Simulation summary

vdW-DF3-opt2 predicts that CeSi (space group Pnma) has a volume per atom of 22.9 Å³ per atom. Experimentally, CeSi (Pnma) has a volume of 24.42 Å³/atom (diffraction).
DFT (r2SCAN) gives Al<sub>4</sub>N<sub>2</sub>AsSb (space group Pmm2) ((100)-plane biaxial strain: -1%) (remark: doubtful: the k-mesh, or the interpolation on it, may be too coarse) a volume per atom of 16.2 Å³ per atom.
hybrid DFT (HSE06) gives Sr<sub>2</sub>CdBiSb (space group Cmc2<sub>1</sub>) a volume per atom of 34.7 Å³ per atom.
DFT (r2SCAN) predicts that MgTi<sub>2</sub>W (space group P4/mmm) has a volume per atom of 17.8 Å³ per atom.